Simulation summary

r²SCAN predicts that K3ThCl7 (space group Cm) has a r²SCAN bandgap excluding SOC of 4.74 eV.
r²SCAN predicts that C$_{18}$H$_{20}$N$_2$Se$_2$ (space group P-1, #2) has a r²SCAN bandgap excluding SOC of 2.37 eV.
r²SCAN predicts that C$_9$H$_8$N$_2$O$_2$S (space group P2$_1$, #4) has a r²SCAN bandgap excluding SOC of 3.75 eV.
r²SCAN gives Na$_5$LiO$_2$Se (space group P4/mmm, #123) a r²SCAN bandgap excluding SOC of 1.73 eV.
r²SCAN predicts that Ag$_2$MgPdF$_6$ (space group C2/m, #12) has a r²SCAN bandgap excluding SOC of 1.47 eV.
r²SCAN predicts that Na$_2$Nb$_3$F$_9$ (space group C2/m, #12) has a r²SCAN bandgap excluding SOC of 1.65 eV.
r²SCAN gives C$_{16}$H$_{18}$Cl$_2$N$_2$OZn (space group P-1, #2) a r²SCAN bandgap excluding SOC of 1.89 eV.
r²SCAN predicts that Cs$_3$PaSe$_4$ (space group Cmmm, #65) has a r²SCAN bandgap excluding SOC of 1.35 eV.
r²SCAN predicts that ZnPdP2O7 (space group Imma) has a r²SCAN bandgap excluding SOC of 0.46 eV.
r²SCAN predicts that FrLi$_5$(BO$_3$)$_2$ (space group C2/c, #15) has a r²SCAN bandgap excluding SOC of 3.86 eV.
r²SCAN gives C15H12BrNO2S (space group P-1) a r²SCAN bandgap excluding SOC of 2.35 eV.
r²SCAN gives Sr$_4$Zr$_3$O$_{10}$ (space group Pbca, #61) a r²SCAN bandgap excluding SOC of 4.28 eV.
r²SCAN predicts that α-B has a r²SCAN bandgap excluding SOC of 1.61 eV. As measured, B (phase not stated) has a band gap of 1.56 eV.
r²SCAN predicts that Na$_2$LiTaS$_4$ (space group P-42m, #111) has a r²SCAN bandgap excluding SOC of 3.50 eV.
r²SCAN predicts that Y6ZnSi2S14 (space group P3) has a r²SCAN bandgap excluding SOC of 2.51 eV.
r²SCAN gives PbGa2O4 (space group Ama2) a r²SCAN bandgap excluding SOC of 4.00 eV.
r²SCAN gives K2PbSnBr6 (space group R3) a r²SCAN bandgap excluding SOC of 2.32 eV.
r²SCAN gives NaSi3BO8 (space group P-1) a r²SCAN bandgap excluding SOC of 6.00 eV.
r²SCAN gives ordered SrTe$_{0.5}$Se$_{0.5}$ (space group P4/mmm, #123) a r²SCAN bandgap excluding SOC of 2.30 eV.
r²SCAN predicts that TlAlI$_4$ (space group P2$_1$/c, #14) has a r²SCAN bandgap excluding SOC of 3.85 eV.
r²SCAN predicts that Na$_3$Sc$_2$(BO$_3$)$_3$ (space group R-3c, #167) has a r²SCAN bandgap excluding SOC of 4.25 eV.
r²SCAN gives NaO4SiTl (space group Pnma) a r²SCAN bandgap excluding SOC of 1.96 eV.
r²SCAN predicts that K$_2$Mo$_3$As$_4$O$_{20}$ (space group C2/c, #15) has a r²SCAN bandgap excluding SOC of 3.12 eV.
r²SCAN gives CdZnSeS (space group P3m1, #156) a r²SCAN bandgap excluding SOC of 1.70 eV. Experiment gives Cd0.5Zn0.5S0.5Se0.5 (wurtzite, P63mc) a band gap of 2.43 eV (film, 300 K, optical transmission).